Simulation summary

Q: What does DFT-PBEsol give for La4LuZr3Bi2Sb2 (C2)?
A: The formation energy is -0.7 eV/atom.

Q: What does DFT (r2SCAN) give for a (021)-oriented surface of MgCoGa (Cmcm)?
A: The work function is 3.8 eV.

Q: What does DFT (r2SCAN) give for Fe2Pd5Pt4 (P2/m)?
A: The resistivity times mean free path along worst axis is 18.6 ×10⁻¹⁶ Ω m² and the spin polarisation of current is 20 %.

Q: What does DFT-PBEsol give for In4NPAs2 (R3m) ([1-100] axis strained by +2%, remaining dimensions unchanged)?
A: The lowest optical phonon at the zone centre (negative if imaginary) is 34.04 cm⁻¹.

Task: estimate the DFT (r2SCAN) result for spinel MnCr2S4 (Fd-3m).
Answer: mean on site force constant (Mn) 118 N/m, mean on site force constant (Cr) 193 N/m and mean on site force constant (S) 148 N/m

Q: What does r2SCAN with spin–orbit coupling give for HfSe3 (P21/m) (remark: The undoped crystal's own electrons and holes change the coefficient by 10 μV/K or more up to 10¹⁹ per cm³ at 600 K and up to 10²⁰ at 900 K, and the second set's often at heavier doping and lower temperature too. Those values, of which some even have their sign reversed, hang on the gap, and on giving electrons and holes the same relaxation time. r2SCAN usually makes a gap too narrow. HSE06 gives these bands a gap of 0.79 eV)?
A: The undoped Seebeck coefficient (third, 300 K) is 19 μV/K, the undoped Seebeck coefficient (third, 600 K) is 94 μV/K and the undoped Seebeck coefficient (third, 900 K) is 112 μV/K.

Task: estimate the DFT (r2SCAN) result for Cu6TaVS8 (P-4m2).
Answer: quadrupole coupling size (V) 0.460 MHz and highest NQR line (V) 0.098 MHz

Q: What does r2SCAN+rVV10 shifted to the HSE06 gap give for CdZn3Se4 (P-4m2)?
A: The refractive index at 589 nm (across c) is 2.75 and the refractive index at 589 nm (along c) is 2.72.

Task: estimate the r2SCAN+rVV10 with HSE06 band edges result for a Li(i) center in V2O5 (Cmcm).
Answer: transition level below conduction band (+1/0) 0.92 eV

Q: What does r2SCAN+rVV10 give for C18H12Cl3OP (P-1)?
A: The energy above hull is 201 meV/atom, the cohesive energy is 5.16 eV/atom and the density is 1.59 g/cm³.

Task: estimate the DFT (r2SCAN) result for Zr6MnSi2 (P-62m).
Answer: log moment slope with log volume 1.87 and hydrostatic bulk modulus 109 GPa

Q: What does DFT (r2SCAN) give for Cu2ZnSiSe3S (Cm)?
A: The mean phonon frequency (Cu) is 122 cm-1, the mean phonon frequency (Zn) is 137 cm-1, the mean phonon frequency (Si) is 353 cm-1, the mean phonon frequency (Se) is 165 cm-1 and the mean phonon frequency (S) is 279 cm-1.

Task: estimate the r2SCAN+rVV10 result for ZrS2 (P63mc).
Answer: shear modulus 22.2 GPa, Young's modulus 55.5 GPa, Poisson ratio 0.25, density 3.72 g/cm³, hydrostatic bulk modulus 28.0 GPa and universal anisotropy index 8.0
Experimentally, ZrS2 (P-3m1) has a bulk modulus of 32.7 GPa (powder, synchrotron XRD without pressure medium). Experimentally, ZrS2 (phase not stated) has a density of 3.87 g/cm³ (hexagonal).

Task: estimate the r2SCAN+rVV10 result for AlP(100) covered by LaSF(001), fit 2.
Answer: work of separation 1.13 J/m², shortest distance across 2.51 Å and interface dipole -0.822 eV

Q: What does GW (G0W0@r2SCAN) give for Ba2GeTe2Se2 (P2_1/m)?
A: The calculated band gap is 2.1 eV.

Task: estimate the DFT (r2SCAN) result for Y2Hf2O5S2 (I4/mmm).
Answer: electrons per atom (filled shells, S 3p) 4.8 and band centre from the valence band top (filled shells, S 3p) -1.64 eV

Q: What does r2SCAN+U+rVV10 give for Fr2VCl6 (I4/mmm)?
A: The mean electron effective mass is 3.30 m_e.

Task: estimate the DFT (r2SCAN) result for MgMnCo2C (P4/mmm).
Answer: bulk modulus 131 GPa

Task: estimate the r2SCAN+rVV10 result for Fr2VAs2 (Ibam).
Answer: formation energy -0.6 eV/atom

Q: What does DFT (r2SCAN) give for Y3C2 (P-3m1)?
A: The volume is 21 Å³/atom.

Q: What does r2SCAN+U+rVV10 give for Na2TlCrBr6 (R3)?
A: The mean spins with what they induce (Cr) is 3 μB.

Q: What does r2SCAN+rVV10 give for CaTaO2N (Pmc2_1)?
A: The density is 7.29 g/cm³, the energy above competing phases is -3 meV/atom and the cohesive energy is 6.94 eV/atom.

Task: estimate the DFT (r2SCAN) result for Ni3In2Sn (P6/mmm) (remark: metallic, and in good metals electrons carry most of the heat).
Answer: electronic thermal conductivity by Wiedemann Franz at 300 K 79 W/(m K), bulk over shear modulus 2.28, longitudinal sound speed 4.75 km/s, transverse sound speed 2.50 km/s, mean sound speed 2.79 km/s, Debye temperature 323 K and minimum lattice thermal conductivity 0.82 W/(m K)

Task: estimate the TASK result for the (11-20) surface of SrPdSb (P-6m2) (11.3 Å film).
Answer: calculated band gap 0.0 eV